DFT results

Q: What does r2SCAN+rVV10 give for CdZnTe2 (No. 160)?
A: The ω_max is 195 cm-1, the highest LO phonon frequency at Γ is 195 cm-1, the ⟨ωph⟩ is 113 cm-1, the equivalent Debye temperature for the first phonon frequency moment is 216 K, the widest gap in the phonon density of states is 0 cm-1 and the vibrational energy at 0 K is 21.0 meV/atom.

Task: estimate the r²SCAN result for CmNiPb (No. 62).
Answer: largest sphere-integrated spin magnetic moment 6.85 μ_B and total energy of the lowest non-AM ordering minus that of the lowest AM ordering -8.9 meV per magnetic atom

Q: What does r²SCAN give for Ba2Sn8Sb (No. 2)?
A: The calculated electronic band gap Eg with SOC included is 0.00 eV.

Q: What does GGA-PBEsol give for Cu2GaScTe4 (I-4) (on the lattice of Cu2GaAlTe4)?
A: The calculated lowest direct bandgap is 0.964 eV.

Task: estimate the WC result for CsRbSn2O3 (R-3m).
Answer: effective mass of electrons 0.31 m_0

Q: What does r2SCAN+U give for Co4Ta2O9 (No. 165)?
A: The bulk modulus divided by modulus of rigidity is 2.99, the longitudinal elastic wave velocity (vl) is 5.88 km/s, the transverse speed of sound is 2.83 km/s, the vm is 3.18 km/s, the TD is 426 K and the minimal lattice thermal conductivity (k_min) is 1.3 W/m·K.

Q: What does PET-OMat-S (machine-learned potential) give for CaAuZn2Ge (No. 107)?
A: The mean atomic volume is 20 Å³/atom.

Q: What does r²SCAN give for DyAu2Si2 (I4/mmm)?
A: The a-axis resistivity at room temperature is 19 μΩ-cm and the c-axis resistivity at room temperature is 18 μΩ-cm.

Q: What does HSE give for Sr2AcPaN4 (No. 10)?
A: The calculated minimum vertical gap between the valence and conduction bands is 1.58 eV, the calculated electronic band gap Eg with SOC included is 1.29 eV and the calculated SOC-corrected minimum direct gap is 1.34 eV.

Q: What does r²SCAN give for ZrNi2Al5 (I4/mmm)?
A: The average on-site harmonic force constant for zirconium is 225 N/m, the average on-site harmonic force constant for nickel is 126 N/m and the average on-site harmonic force constant for aluminum is 134 N/m.

Q: What does HSE give for MgNbIrZn (F-43m)?
A: The calculated bandgap is 0.4 eV.

Task: estimate the HSE result for PbHo2S4 (No. 62) (remark: 4f levels left out).
Answer: calculated minimum vertical gap between the valence and conduction bands 3.18 eV

Q: What does r²SCAN give for the β-Ga2O3(001)–ZrNi interface?
A: The specific interfacial energy is -3.04 J m-2.

Task: estimate the HSEsol result for Nb2RuN (No. 187) (remark: without LO-TO splitting).
Answer: maximum zone-center phonon frequency (no LO-TO splitting) 552 cm-1

Task: estimate the r²SCAN result for Ba2Fe2N3 (Cmce).
Answer: ρλ along the worst axis 145 ×10⁻¹⁶ Ω m²

Q: What does r²SCAN give for TaNbMn2 (P4/mmm)?
A: The imaginary part of the interband dielectric function at 3 eV is 29 and the imaginary part of the interband dielectric function at 5 eV is 17.

Task: estimate the r2SCAN+U+rVV10 result for CuMg4O5 (No. 2).
Answer: magnetic moment per atom 0.0 μB/atom

Task: estimate the r2SCAN+rVV10 result for indium(II) telluride (No. 160).
Answer: B0 23 GPa
In the lab, InTe (I4/mcm) shows a bulk modulus of 28.7 GPa (high-pressure diffraction).

Q: What does r²SCAN give for the (001) surface of AgMg2InS4 (I-42m) (ending in half a plane of AgIn over 2 S, from the bulk band edges)?
A: The surface electron affinity χ is 4.8 eV.

Task: estimate the r2SCAN+rVV10 result for cubic TaC(100) on a fcc Cu(111) substrate, lattice match 2.
Answer: interface separation energy 2.37 J m-2, shortest interfacial contact distance 2.06 Å and Φ(TaC) − Φ(Cu) -1.36 eV

Q: What does r²SCAN give for Rb2Pb2(CO3)3 (I213)?
A: The formation enthalpy is -1.7 eV per atom.

Task: estimate the r²SCAN result for a (101) slab of vanadium hemicarbide (No. 136).
Answer: γ_surf 2.8 J m-2

Task: estimate the optB86b-vdW result for In5SnSb3Te (No. 1).
Answer: mean atomic volume 36 Å³/atom

Q: What does r²SCAN give for Sc3Pt4Si4 (No. 71)?
A: The imaginary part of the interband dielectric function at 3 eV is 13 and the imaginary part of the interband dielectric function at 5 eV is 10.

Q: What does HSE06+SOC give for electrons in the conduction band of magnesium ditantalate (No. 150)?
A: The Seebeck coefficient α for a doping density of 1e+18/cm³ at 600 K is -720 μV K⁻¹, the Seebeck coefficient α for a doping density of 1e+19/cm³ at 600 K is -522 μV K⁻¹, the Seebeck coefficient α for a doping density of 1e+20/cm³ at 600 K is -324 μV K⁻¹ and the Seebeck coefficient α for a doping density of 1e+21/cm³ at 600 K is -135 μV K⁻¹.

Task: estimate the G0W0 from r2SCAN, with spin-orbit coupling where it matters, at 300 K result for TaOI2Br (No. 12) (start: r²SCAN, carriers: electrons).
Answer: G0W0 electron density-of-states effective mass 6.53 m_0

Task: estimate the r²SCAN result for RaV12S16 (No. 8).
Answer: Vzz(Ra) 29.0 ×10²¹ V/m² and Ra-site field-gradient asymmetry parameter 0.04

Q: What does r2SCAN+rVV10 give for ZrBi2 (No. 12)?
A: The 4d-projected local density of states at the Fermi level per eV per zirconium atom is 0.49, the 6s-projected local density of states at the Fermi level per eV per bismuth atom is 0.013 and the 6p-projected local density of states at the Fermi level per eV per bismuth atom is 0.18.

Task: estimate the r²SCAN result for La2ZnP4 (No. 115).
Answer: imaginary part of the interband dielectric function at 0.5 eV 9.9, imaginary part of the interband dielectric function at 0.75 eV 17, imaginary part of the interband dielectric function at 1 eV 8.6, imaginary part of the interband dielectric function at 1.25 eV 8.9, imaginary part of the interband dielectric function at 1.5 eV 5.9 and imaginary part of the interband dielectric function at 2 eV 6.1

Task: estimate the r²SCAN result for CaPdZn2Ga (Imm2).
Answer: calculated bandgap 0.0 eV

Task: estimate the r2SCAN with HSE06 band edges result for the H interstitial in CuNbO3 (No. 14).
Answer: transition level ε(0/+) measured down from the CBM 0.01 eV

Q: What does HSE give for CdZn4Se4Te (No. 44)?
A: The lowest q = 0 optical phonon frequency ν_opt (minus sign if imaginary) is 38.11 cm-1.